Q: What does GGA-PBEsol give for rock-salt HfN [Fm-3m]?
A: The average volume per atom is 11.4 Å3/atom.
In experiments on it, the volume is 11.53 Å³/atom (diffraction).

Task: estimate the r²SCAN result for CuInW2O8 [C2/c].
Answer: average volume per atom 11.6 Å3/atom
When CuInW2O8 (C2/c) is measured, the volume is 11.68 Å³/atom (diffraction).

Q: What does r²SCAN give for CsRh3S5 [C2/m]?
A: The average volume per atom is 19.9 Å3/atom.

Task: estimate the r2SCAN+rVV10 result for SiZrCN [R3m].
Answer: average volume per atom 10.2 Å3/atom

Q: What does r²SCAN give for HfPdAgCd [F-43m]?
A: The average volume per atom is 17.9 Å3/atom.

Q: What does r²SCAN give for Rb10O [P4/m] (no spin)?
A: The average volume per atom is 76.9 Å3/atom.

Task: estimate the GGA-PBEsol result for Ga3AsTe3 [R3m].
Answer: average volume per atom 26.3 Å3/atom

Task: estimate the LDA result for AgInTe2 [Pna21].
Answer: average volume per atom 32.7 Å3/atom
Measurements on AgInTe2 (I-42d) find a volume of 33.02 Å³/atom (diffraction).

Task: estimate the r²SCAN result for CaY2Mg3 [P4/mmm].
Answer: average volume per atom 28.9 Å3/atom

Task: estimate the PET-OMat-S (machine-learned potential) result for MgCdS2 [Cm].
Answer: average volume per atom 24.6 Å3/atom

Task: estimate the GGA-PBEsol result for pyrochlore Y2V2O7 (under biaxial strain of +2.25% in the (111) plane).
Answer: average volume per atom 11.5 Å3/atom

Task: estimate the r²SCAN result for SrFeN3 [Cmcm].
Answer: average volume per atom 13.8 Å3/atom

Task: estimate the r²SCAN result for InAlN2 [P3m1] (at 7.5 GPa).
Answer: average volume per atom 12.4 Å3/atom

Task: estimate the r2SCAN+rVV10 result for Cs2ReBr5Cl [I4mm].
Answer: average volume per atom 32.9 Å3/atom

Task: estimate the r²SCAN result for VNi6Pt5 [Immm].
Answer: average volume per atom 12.8 Å3/atom

Task: estimate the r²SCAN result for Mg3GeO [Pm-3m].
Answer: average volume per atom 14.8 Å3/atom

Q: What does r2SCAN+rVV10 give for Hf8Si7Se9 [P-4m2]?
A: The average volume per atom is 18.2 Å3/atom.

Q: What does HSE06+D3(BJ) give for ZrTiSnS6 [Cm]?
A: The average volume per atom is 20.6 Å3/atom.

Task: estimate the HSE06 result for Sc2CoAl4Ge2 [I4/mmm] (under biaxial strain of -3.6% in the (100) plane).
Answer: average volume per atom 15.8 Å3/atom

Q: What does r²SCAN give for ScZr3In4 [P4/mmm]?
A: The average volume per atom is 22.0 Å3/atom.

Q: What does MACE-MPA-0 (machine-learned potential) give for Ca4BiTe2Br [I4/mmm] (under 1 GPa pressure)?
A: The average volume per atom is 31.9 Å3/atom.

Q: What does GAM give for Co4AlIn2Ge [Pmmm]?
A: The average volume per atom is 13.7 Å3/atom.

Q: What does r2SCAN+U give for ZnNiGe2O6 [C2/c]?
A: The average volume per atom is 11.0 Å3/atom.

Task: estimate the PET-OMat-S (machine-learned potential) result for VCu3 [Pmmn].
Answer: average volume per atom 12.2 Å3/atom